DFT results

ZnTe [R-3m] | r²SCAN+rVV10 | cell volume per atom: 27.9 Å³/atom; vs experiment: ZnTe (F-43m): volume 28.08 Å³/atom (diffraction)